Computed values

a-GeO2–PbO (50 mol% GeO2, 50 mol% PbO)
functional: r2SCAN+rVV10
remark: a learned potential made the glass; this method failed its lab check; its conductivities tend to be low
vibrational thermal conductivity at 100 K in the Allen–Feldman model: 0.248 W/m·K
vibrational thermal conductivity at 150 K in the Allen–Feldman model: 0.310 W/m·K
vibrational thermal conductivity at 200 K in the Allen–Feldman model: 0.350 W/m·K
vibrational thermal conductivity at 250 K in the Allen–Feldman model: 0.378 W/m·K
vibrational thermal conductivity at 400 K in the Allen–Feldman model: 0.422 W/m·K
vibrational thermal conductivity at 500 K in the Allen–Feldman model: 0.436 W/m·K

TiSiO4 [P21/c], (010) surface, 8.8 Å film
functional: r2SCAN meta-GGA
surface IP: 8.06 eV

AgCrHfS4 [Imma], (001) surface, ending in 2 S over 2 Hf, from the bulk band edges
functional: r2SCAN meta-GGA
surface electron affinity (EA): 4.79 eV

MgTl2SiTe4 [#121]
functional: HSE06 hybrid DFT
volume per atom: 32.4 Å³ per atom

tetradymite-type Sb2Te2Se [R-3m]
functional: r2SCAN+rVV10
exfoliation energy per unit area: 19.9 meV/Å²
isolated-layer ionization energy IE (work function if metallic): 5.084 eV
2D magnetization M2D of a freestanding layer: 0 μB per nm²
calculated monolayer Eg,dir − Eg: 0.21 eV
calculated band gap increase from bulk to freestanding monolayer: 0.66 eV

NbTe4 [P4/mcc], (210) surface, ending in Te over Te, half a plane of Te and Te
functional: r2SCAN+rVV10
E_surf: 0.31 J/m²

CsAuAmSe3 [#63]
functional: r2SCAN+rVV10
per-atom electron population of the occupied Cs(5p) states: 6.0
mean energy of the filled cesium 5p states measured from the Fermi level: -8.37 eV
per-atom electron population of the occupied Au(5d) states: 9.5
mean energy of the filled gold 5d states measured from the Fermi level: -3.91 eV
per-atom electron population of the occupied Am(6d) states: 2.3
per-atom electron population of the occupied Am(5f) states: 6.4

CdZn3S2Se2 [#160]
functional: AM05+U
harmonic mean of the directional hole effective masses: 0.387 m0

NbRu2Al [#123], P4/mmm atomic arrangement with 33% mixed pairs
functional: GGA-PBEsol
volume per atom: 14.4 Å³ per atom
experiment: NbRu2Al (Fm-3m): volume = 14.43 Å³/atom (diffraction)

Pd2AgZn [Fm-3m]
functional: DFT-LDA
lowest Γ-point phonon frequency excluding acoustic modes (imaginary reported as negative): 149.8 cm^-1

Mg3Pt2In [Cmmm]
functional: r2SCAN meta-GGA
L* (CIELAB colour): 82
CIELAB a*: 1
b* (CIELAB color): 3
CIE 1976 a,b chroma: 3

Ba2Zn2AsSbF2 [#99], uniaxial [100] strain of -0.5%
functional: r2SCAN meta-GGA
volume per atom: 22.8 Å³ per atom

NASICON-type Na4Hf2Ge3O12
functional: r2SCAN meta-GGA
in-plane electron effective mass m*ab: 0.45 m0
me*[001]: 0.50 m0

Rb2WO4 [#12]
functional: r2SCAN with spin–orbit coupling
valence-band spin splitting: 0.00 meV
valence-band spin-splitting constant: 0.00 eV Å
SOC-induced conduction-band spin splitting: 0.00 meV
conduction-band spin-splitting coefficient α: 0.00 eV Å

HgAlF5 [Immm]
functional: r2SCAN meta-GGA
energy above the convex hull: 46 meV atom⁻¹
E_coh per atom: 4.06 eV atom⁻¹
ρ_calc: 5.57 g/cm^3
DFT+SOC formation energy: -2.847 eV atom⁻¹

YF3 [#63], at a temperature of 300 K
functional: r2SCAN meta-GGA
lattice thermal conductivity κL of an individual 100 nm crystallite along the a axis: 5.3 W/m·K
intragrain lattice thermal conductivity along b for a grain size of 100 nm: 4.3 W/m·K
κL ∥ c (within one 100 nm grain): 5.2 W/m·K

K5AgO2S [#123]
functional: SevenNet-l3i5 (machine-learned potential)
volume per atom: 28.5 Å³ per atom

ZnMn(SeO4)2 [I-4m2]
functional: HSE06 hybrid DFT
calculated bandgap energy: 3.51 eV

Au4InSb3 [#187]
functional: r2SCAN+rVV10, for the best-conducting or the mean polarisation
energy ħω_pl of the lowest plasma resonance (highest-conductivity or mean polarisation): 11.72 eV

Pb3SrTa2O9 [#164]
functional: HSE06 hybrid DFT
volume per atom: 15.7 Å³ per atom

Li4CoMnO6 [#5]
functional: HSE06 hybrid DFT
calculated bandgap energy: 2.98 eV

Zn2SnO4 [R-3]
functional: r2SCAN meta-GGA
bulk modulus B0: 102 GPa
experiment: Zn2SnO4 (inverse cubic spinel, Fd-3m): bulk modulus = 150 GPa (300 K, high-pressure synchrotron powder XRD)

Hg3CdS4 [#121], native mercury interstitial, in the growth regime where the defect forms most readily
functional: r2SCAN+rVV10 with HSE06 band edges
remark: further charges may be stable
formation energy E_f of the defect with charge +2 for a Fermi level at the top of the valence band: -0.18 eV
formation energy E_f of the defect with charge +1 for a Fermi level at the top of the valence band: 0.63 eV
formation energy E_f of the defect with charge 0 for a Fermi level at the top of the valence band: 1.45 eV

ScCu2 [#139]
functional: r2SCAN meta-GGA
E_form: -0.25 eV atom⁻¹